{"compound": "ZrSnS₄", "space_group": "#82", "method": "PBEsol", "volume [Å³/atom]": 27.9}
{"compound": "ordered Sn₀.₅Ge₀.₅Se₀.₁₂₅S₀.₁₂₅Te₀.₇₅", "space_group": "#6", "system": "-2% (001) biaxial strain", "method": "PET-OMAD-S (machine-learned potential)", "volume [Å³/atom]": 26.7}
{"compound": "Ti3Cu", "space_group": "Pm-3n", "method": "WC", "volume [Å³/atom]": 15.0, "experimental value": "Ti3Cu (P4/mmm): volume 15.53 Å³/atom (diffraction)"}
{"compound": "TiRhAg", "space_group": "#15", "method": "HSE06", "volume [Å³/atom]": 15.4}
{"compound": "C₆H₁₂CuN₄OS₂", "space_group": "#9", "method": "r2SCAN+rVV10", "volume [Å³/atom]": 10.7, "experimental value": "volume 11.28 Å³/atom (293 K, diffraction)"}
{"compound": "HfVW₂", "space_group": "#65", "method": "HSE06", "volume [Å³/atom]": 16.3}
{"compound": "ZrS2", "space_group": "P63mc", "system": "+3.6% uniaxial strain along [0001]", "method": "HSE06+D3", "volume [Å³/atom]": 24.3}
{"compound": "Mn₃Pt₁₂Sb", "space_group": "#123", "method": "r2SCAN", "volume [Å³/atom]": 15.4}
{"compound": "HfNbW₂C₄", "space_group": "#65", "method": "PBEsol", "volume [Å³/atom]": 10.8}
{"compound": "Y₇C₃OI₆", "space_group": "#51", "method": "r2SCAN+rVV10", "volume [Å³/atom]": 27.5}
{"compound": "HgIn₄I₂Cl₂", "space_group": "#12", "method": "r2SCAN+rVV10", "volume [Å³/atom]": 32.7}
{"compound": "NaScCdH₆", "space_group": "#174", "method": "r2SCAN", "volume [Å³/atom]": 9.9}
{"compound": "CaYMgAg", "space_group": "#99", "method": "r2SCAN", "volume [Å³/atom]": 26.8}
{"compound": "Rb₂BiUTe₄", "space_group": "#10", "method": "r2SCAN+rVV10", "volume [Å³/atom]": 38.8}
{"compound": "Ti1.5V0.5GeC", "space_group": "P63/mmc", "system": "random alloy", "method": "r2SCAN", "volume [Å³/atom]": 12.8}
{"compound": "NiSeO₂", "space_group": "#5", "method": "r2SCAN+U+rVV10", "volume [Å³/atom]": 14.7}
{"compound": "Ho₂Fe₁₇C₃", "space_group": "#166", "method": "r2SCAN", "volume [Å³/atom]": 12.4}
{"compound": "BaNiTe₃", "space_group": "#11", "method": "r2SCAN", "volume [Å³/atom]": 32.0}
{"compound": "La₄PdAg₃", "space_group": "#123", "method": "r2SCAN", "volume [Å³/atom]": 27.0}
{"compound": "B2 thallium chloride", "method": "r2SCAN-L", "volume [Å³/atom]": 28.5, "experimental value": "volume 29.68 Å³/atom (diffraction)"}
{"compound": "La₂MnSb₄", "space_group": "#115", "method": "r2SCAN+rVV10", "volume [Å³/atom]": 29.1}
{"compound": "geikielite (MgTiO3)", "space_group": "R-3", "method": "r2SCAN+rVV10", "volume [Å³/atom]": 10.2, "experimental value": "volume 10.26 Å³/atom (diffraction)"}
{"compound": "Cr3PdN", "space_group": "P-4m2", "method": "r2SCAN", "volume [Å³/atom]": 12.6}
{"compound": "S (sulfur)", "space_group": "#15", "system": "at a pressure of 6 GPa", "method": "PET-OMAD-S+D3(BJ) (machine-learned potential)", "remark": "doubtful: it relaxed to a cell whose proportions differ from the given one's by over 8%", "volume [Å³/atom]": 18.0, "experimental value": "S (Fddd) at ambient pressure: volume 25.76 Å³/atom (298 K, diffraction)"}
{"compound": "CsIn₂NpBr₆", "space_group": "#146", "method": "r2SCAN+U", "volume [Å³/atom]": 42.5}
{"compound": "Ca₂Pd₄ZnGe₃", "space_group": "#115", "method": "r2SCAN", "volume [Å³/atom]": 18.7}
{"compound": "RbZn₂BO₃Cl₂", "space_group": "#155", "method": "SevenNet-0 (machine-learned potential)", "volume [Å³/atom]": 22.5}
{"compound": "CoMnS₂", "space_group": "#156", "method": "r2SCAN", "volume [Å³/atom]": 19.6}
{"compound": "type-II clathrate germanium", "system": "spin polarization neglected", "method": "HSE06", "volume [Å³/atom]": 26.2, "experimental value": "Ge (P43212): volume 20.45 Å³/atom (diffraction)"}
{"compound": "MgIn2SeS3", "space_group": "P1", "system": "+2.4% uniaxial strain along [100]", "method": "r2SCAN", "volume [Å³/atom]": 26.6}
{"compound": "Au₃Ag₄", "space_group": "#12", "method": "PET-OMat-S (machine-learned potential)", "volume [Å³/atom]": 18.3}
{"compound": "VMoGaC", "space_group": "#186", "method": "r2SCAN", "volume [Å³/atom]": 12.5}